Simulation summary

Compound; Symmetry; System; Theory; Remark; V/N [A^3/atom]; lab value
IrAsSe; P213, cubic; -; N12; -; 17.3; -
Ba2Ga3Ge; P-6m2, hexagonal; -; r2SCAN; -; 28.3; -
La8MgNi2Al; Imm2, orthorhombic; -; r2SCAN; -; 29.5; -
Mn2Fe4Al3In3; I4/mmm, tetragonal; -; HSE12; doubtful: it relaxed to a cell whose proportions differ from the given one's by over 8%; 16.7; -
Pt4PdAu; P2/m, monoclinic; -; optB88-vdW; -; 16.1; -
Ac4AsSe2S; P2/m, monoclinic; -; r2SCAN+rVV10; -; 30.9; -
V4Mo; R-3m, rhombohedral; at 4 GPa; r2SCAN; -; 13.4; -
Ru2NiAl3; P-3m1; at 7.5 GPa; optB88-vdW; -; 12.6; -
Pb3Zn2SeTe4; R3m, rhombohedral; -; PBEsol; -; 27.8; -
Bi4O5I2; P21, monoclinic; -; r2SCAN; -; 22.1; volume 21.48 Å³/atom (diffraction)
CuGaSe2; P-4m2; -; r2SCAN; -; 21.8; CuGaSe2 (I-42d): volume 21.76 Å³/atom (293 K, diffraction)
Pt2Zn; P2/m, monoclinic; -; r2SCAN; -; 14.6; -